First-principles data

formula, symmetry, case, lab value, functional, remark, result
Cu3Au-type HfIr3, -, "biaxial ε∥ = -1.2%, (001) plane", -, r2SCAN meta-GGA, -, lowest Γ-point phonon frequency excluding acoustic modes (imaginary reported as negative) 133.8 1/cm
Na3Ti2Si2O8(PO4), "Cc, monoclinic", -, -, "r²SCAN, of the electrons alone, at long wavelengths", -, refractive index n 1.823; refractive index anisotropy (Δn) 0.031
PbHfS3, "Pnma, orthorhombic", -, "density 6.84 g/cm³ (orthorhombic, X-ray density)", r²SCAN+rVV10, -, density 6.81 g/cm^3; decomposition energy (negative if stable) -17 meV per atom; atomisation energy per atom 5.17 eV atom⁻¹
CaSTe4, Cmcm, -, -, MACE-MPA-0 (machine-learned potential), without LO-TO splitting, highest optical phonon frequency at Γ 283 1/cm
TaNbSi2, P-6m2, -, -, rSCAN, -, "near-Fermi-level density of states (DOS, window half-width ≈ 0.2 eV) 0.810 states/eV per atom; Fermi velocity averaged over the Fermi surface 4.116 10⁵ m/s"
MnSn(BO3)2, R-3, -, density 4.81 g/cm³ (tusionite), r2SCAN meta-GGA, -, density 4.80 g/cm^3; decomposition energy (negative if stable) -23 meV per atom; atomisation energy per atom 5.87 eV atom⁻¹
K9(CN2)4(N3), "P-1, triclinic", -, -, HSE06 hybrid DFT, -, calculated Eg^dir 4.08 eV
NiAg2Al, "F-43m, cubic", -, -, GGA-PBEsol, -, lowest Γ-point phonon frequency excluding acoustic modes (imaginary reported as negative) 137.2 1/cm
BiB3S6, R3, -, -, r²SCAN+rVV10, -, density 3.25 g/cm^3; decomposition energy (negative if stable) 40 meV per atom; atomisation energy per atom 4.42 eV atom⁻¹
NaBeP, "P2_13, cubic", -, -, r²SCANh, -, mean atomic volume 17.3 A^3/atom
Mg3Re2B10, Cmmm, -, -, GGA-PBE, -, density 6.87 g/cm^3; atomisation energy per atom 5.67 eV atom⁻¹; total density of states (TDOS) at EF 0.24 per eV per atom
beta-ReCl4, -, -, -, r2SCAN meta-GGA, -, maximum local magnetic moment 1.29 μB; saturation magnetisation μ_0M_s 0.00 T; energy change from FM to the most stable non-FM ordering -57 meV per magnetic atom
TaI4Br, P-1, -, -, HSE06 hybrid DFT, -, calculated band gap Eg 1.74 eV
LiH, P42/mnm, -, -, r2SCAN meta-GGA, -, calculated Eg^dir 4.19 eV
wurtzite InN, P63mc, -1.5% biaxial strain in the (0001) plane, "InN (P63mc): C44 55 GPa (film, grazing-incidence inelastic x-ray scattering)", GGA-PBEsol, -, C44 45.03 GPa; total energy per atom referenced to zero strain 5.926 meV per atom; mean in-plane normal stress in the tension-positive convention -3.941 GPa; ν_VRH 0.339; aggregate compressional wave velocity VP 5.561 km/s; transverse sound velocity vt of the polycrystalline aggregate 2.746 km/s
CsHfO(AsO4), Pna21, -, -, "HSE06, on the structure from r²SCAN", -, ε∞ (HSE06) 2.98
LiTiPtGa, "F-43m, cubic", -, -, r2SCAN meta-GGA, -, mean atomic volume 14.4 A^3/atom
InI, "Cmcm, orthorhombic", -, -, PET-OMAD-S (machine-learned potential), -, B0 19 GPa
Mg2Si, Fm-3m, -, band gap 0.78 eV (antifluorite), derived from G0W0@r²SCAN, -, calculated Eg (G0W0) 0.77 eV
MgNbVB6, "P-6m2, hexagonal", -, -, r2SCAN meta-GGA, -, mean atomic volume 8.7 A^3/atom
H8Si7O3F6, "P1, triclinic", -, -, the Bethe-Salpeter equation (on r²SCAN's bands), -, "S1 exciton binding energy (BSE) 1.306 eV; energy offset ΔE of the lowest optically bright exciton from the lowest singlet state 0.000 meV; energy spacing from the lowest singlet exciton (S1) to the first nondark one 0.000 meV; first bright exciton's total oscillator strength 4.70 per nm³; f_osc (first bright exciton, optimal polarization) 14.1 per nm³; ΔEST 288.9 meV"
Rb2TlAlF6, Fm-3m, -, -, r2SCAN meta-GGA, -, density 4.90 g/cm^3; decomposition energy (negative if stable) 14 meV per atom; atomisation energy per atom 4.42 eV atom⁻¹
Cs3Au3As2, P63mc, -, -, r²SCAN+rVV10, -, E_form -0.51 eV atom⁻¹
Gd2CuO2N, "Immm, orthorhombic", -, -, r²SCAN+rVV10, -, density 8.07 g/cm^3; decomposition energy (negative if stable) 114 meV per atom; atomisation energy per atom 6.27 eV atom⁻¹
B2 LuIr, Pm-3m, -, -, PBEsol+SOC, "doubtful: the k-mesh, or the interpolation on it, may be too coarse", "near-Fermi-level density of states (DOS, window half-width ≈ 0.2 eV) 0.181 states/eV per atom; Fermi velocity averaged over the Fermi surface 2.248 10⁵ m/s"
EuGaGe, P63/mmc, -, -, r2SCAN meta-GGA, -, density 7.04 g/cm^3; atomisation energy per atom 3.67 eV atom⁻¹; total density of states (TDOS) at EF 0.53 per eV per atom
Nd4Cu3MoO12, "Pmn2_1, orthorhombic", -, -, r2SCAN meta-GGA, -, density 6.15 g/cm^3; decomposition energy (negative if stable) 39 meV per atom
SrNdBi6, Fm-3m, -, -, "PBEsol, quasi-harmonic to first order", -, orientationally averaged linear TEC α at room temperature (GGA-PBEsol) 21.5 ppm/°C; average Grüneisen parameter at room temperature (PBEsol) 2.54
K2InSb2, "Cmcm, orthorhombic", -, -, r²SCAN+rVV10, -, calculated Eg^dir 0.87 eV
epsilon-TiH2, -, at 5 GPa, TiH2 (I4/mmm) at ambient pressure: volume 7.25 Å³/atom (diffraction), GGA-PBEsol, -, mean atomic volume 6.7 A^3/atom
TbBiTe3, "C2/m, monoclinic", -, -, r²SCAN+rVV10, 4f levels left out, calculated Eg^dir 0.54 eV
CsNaSe, P63/mmc, -, -, HSE06 hybrid DFT, -, calculated Eg^dir 2.86 eV